First-principles data

r2SCAN predicts that Sr2Pa2O7 (strontium protactinium oxide) (No. 4) has a net magnetization of 0.00 μ_B/atom.

r²SCAN+rVV10 predicts that Al2TeSe4 (No. 87) has an elastic shear modulus of 24.5 GPa, a Young's modulus of elasticity of 56.5 GPa, a Poisson's ratio (μ) of 0.15, a mass per unit volume of 4.56 g cm⁻³, a bulk modulus of 25.0 GPa and a universal elastic anisotropy (A_U) of 0.45.

r2SCAN gives intermetallic Mg2Pt3Al (No. 164) a position of the reflectivity dip of 520 nm and a R_min at the reflectivity dip of 53 %.

r²SCAN shifted to the HSE06 gap gives Rb2Co2RhS4 (Fmmm) a computed absorption edge offset above E_g of 0.07 eV, a direct absorption onset at α = 10 μm⁻¹ of 1.70 eV, an absorption coefficient at 589 nm from direct transitions of 27 per μm and an ideal solar cell efficiency for a 0.5 μm thick absorber with direct absorption only of 28.6 %.

r2SCAN predicts that intermetallic Ca2ZnGa6 (No. 12) has a bare plasma frequency ω_pl of 5.46 eV, a root-mean-square Fermi velocity of 8.45 ×10⁵ m/s, a ρ_0 × λ of 15.0 ×10⁻¹⁶ Ω m², a plasma frequency along the direction where it is lowest of 4.59 eV, a Drude plasma energy (maximum over directions) of 5.87 eV and a ρλ along the most favorable axis of 13.0 ×10⁻¹⁶ Ω m².

r2SCAN gives CdCaH2O2F2 (No. 6) a relative permittivity ε_r (electronic contribution, averaged over directions) of 2.574 and a long-wavelength index of refraction (isotropic average) of 1.604.

r²SCAN+rVV10 predicts that SrPu2Se4 (Cmcm) has a ΔH_f of -2.02 eV per atom.

r²SCAN+rVV10 predicts that iron(II) thiocyanate (Fe(SCN)2) (No. 12) has a second-order elastic constant C46 of 1.7 GPa.

r2SCAN predicts that tricalcium uranate (Ca3UO6) (No. 14) has a volume per atom of 14.1 A^3/atom. Experimentally, Ca3UO6 (P21) has a volume of 14.16 Å³/atom (diffraction).

r2SCAN gives Ti3AgN (titanium silver nitride) (No. 221) an unscreened plasma energy of the conduction electrons of 2.48 eV, a lowest volume plasmon energy E_p of 13.50 eV, an α_s (opaque sample) of 46 %, a visible transmittance T_vis at a film thickness of 10 nm of 20 % and an absorptive part ε_2 of the interband dielectric function averaged from 800 to 2500 nm of 28.

r²SCAN+rVV10 gives Ag4BrCl6 (Cm) a ΔH_f of -0.50 eV per atom.

r²SCAN+rVV10 predicts that amorphous SiKOx (Si:K = 88:12) (remark: a learned potential made the glass; the cells have voids; this method failed its lab check; its conductivities tend to be low) has an AF thermal conductivity at 100 K of 0.417 W/m-K, an AF thermal conductivity at 150 K of 0.574 W/m-K, an AF thermal conductivity at 200 K of 0.684 W/m-K, an AF thermal conductivity at 250 K of 0.763 W/m-K, an AF thermal conductivity at 400 K of 0.905 W/m-K and an AF thermal conductivity at 500 K of 0.957 W/m-K.

PBEsol predicts that intermetallic Mn3Pt2Fe3 (No. 166) (at 4.5 GPa) (remark: not the ground state) has a density of states N(E) averaged over approximately E_F ± 0.2 eV of 1.088 states/eV per atom, a spin polarisation of the electronic states near the Fermi level of 7.59 % and a maximum spin magnetic moment on a single atom of 3.003 μB.

r²SCAN+rVV10 gives Cmcm VB(010) on Ibam Ba2ZnAs2(010) (remark: this method failed a lab check: work of separation) an ideal work of separation of 1.48 J m-2.

HSE06+SOC predicts that mobile electrons in ordered Ga0.875Al0.125P (No. 216) has a maximum PF/τ at 600 K with a Seebeck coefficient of at least 100 μV/K in magnitude of 40 ×10¹⁰ W/(m K² s).

r2SCAN gives the (10-10) surface of YAuIn (P-62m) (ending in half a plane of YAuIn over In) a work function Φ of 3.99 eV.

r2SCAN predicts that Sr3Cu2Ag4 (C2/m) has an electron occupation of the 3d subshell per copper atom of 9.9, a centre of gravity of the occupied Cu 3d states with respect to the Fermi energy of -2.61 eV, an electron occupation of the 4d subshell per silver atom of 9.9 and a centre of gravity of the occupied Ag 4d states with respect to the Fermi energy of -5.11 eV.

HSE06 predicts that a Ca-on-Mg substitution in MgHg2Zn2Se5 (magnesium mercury zinc selenide) (No. 119) (1 in 5) has a computed max. energy gap near E_F of 1.343 eV and a computed gap between the highest occupied and lowest unoccupied levels of 1.343 eV.

PBEsol+SOC gives Pt5PbSi (P4/mmm) a ħΩ_p of 2.3 eV, an rms Fermi velocity of 0.43 ×10⁶ m/s, a N_↑(E_F) + N_↓(E_F) of 0.18 per eV per atom, a λ_e-ph of 0.17, an electron–phonon transport coupling constant λ_tr of 0.16 and a phonon energy at which the cumulative transport electron-phonon coupling reaches half its total of 9.3 meV.

MS-PBEl gives intermetallic Ti8Co3Ag (No. 123) a density of states N(E) averaged over approximately E_F ± 0.4 eV of 0.763 states/eV per atom, a spin polarisation of the electronic states near the Fermi level of 4.62 % and a maximum spin magnetic moment on a single atom of 1.133 μB.

r2SCAN predicts that PdPtZn2 (P4/mmm) has an electron occupation of the 4d subshell per palladium atom of 9.6, a centre of gravity of the occupied Pd 4d states with respect to the Fermi energy of -3.23 eV, an electron occupation of the 5d subshell per platinum atom of 9.3, a centre of gravity of the occupied Pt 5d states with respect to the Fermi energy of -3.53 eV, an electron occupation of the 3d subshell per zinc atom of 10 and a centre of gravity of the occupied Zn 3d states with respect to the Fermi energy of -7.47 eV.

HSE06 gives TcAlSi (P4/nmm) a computed E_g of 1.37 eV.

r2SCAN predicts that a-HfO2 with a NbZr overlayer (remark: a learned potential made the glass; this method failed a lab check: effective work function on HfO₂) has an effective work function of 3.67 eV.

r²SCAN+SOC predicts that BaLaAuTe2S (Cmcm) (remark: The undoped crystal's own electrons and holes change the coefficient by 10 μV/K or more up to 10¹⁸ per cm³ at 900 K, and the second set's often at heavier doping and lower temperature too. Those values hang on the gap, and on giving electrons and holes the same relaxation time. r2SCAN usually makes a gap too narrow) has a Seebeck coefficient S of the undoped material at 600 K of -120 μV/K and a Seebeck coefficient S of the undoped material at 900 K of -116 μV/K.

HSE06 gives C12H15Cl2NO2S (No. 9) a computed E_g (direct) of 4.83 eV and a computed fundamental gap including spin–orbit effects of 4.82 eV.

HSE06 predicts that intermetallic TiRhZn (No. 15) has a minimum optical phonon frequency ω_min at the Γ point (imaginary modes negative) of 93.55 cm^-1.

r2SCAN gives Pd3AgB (palladium silver boride) (No. 221) a D(E_F) of 0.089 per eV per atom.

r2SCAN gives DyRu3B2 (dysprosium ruthenium boride) (No. 191) (remark: metallic, and in good metals electrons carry most of the heat) a ratio of bulk modulus to shear modulus of 2.13, a longitudinal sound velocity v_L of 6.12 km/s, a speed of sound (transverse waves) of 3.29 km/s, a Debye-averaged speed of sound of 3.67 km/s, a characteristic Debye temperature Θ of 465 K and a minimal lattice thermal conductivity (k_min) of 1.3 W/m-K.

r2SCAN predicts that ordered Mg0.25Zn0.75Rh (No. 166) has a mean net atomic charge of Mg from Bader analysis of 1.60 e, a mean net atomic charge of Rh from Bader analysis of -0.70 e and a mean net atomic charge of Zn from Bader analysis of 0.41 e.

r²SCAN50 predicts that LiAuF2 (lithium gold fluoride) (No. 166) has a computed E_g of 5.51 eV.

r2SCAN predicts that Pt5GeAs (P4/mmm) has a mean net atomic charge of Pt from Bader analysis of -0.25 e, a mean net atomic charge of Ge from Bader analysis of 0.79 e and a mean net atomic charge of As from Bader analysis of 0.45 e.

r2SCAN predicts that Sr5Ga2N4 (Cmce) has an interstitial electron count per f.u. of 0.32.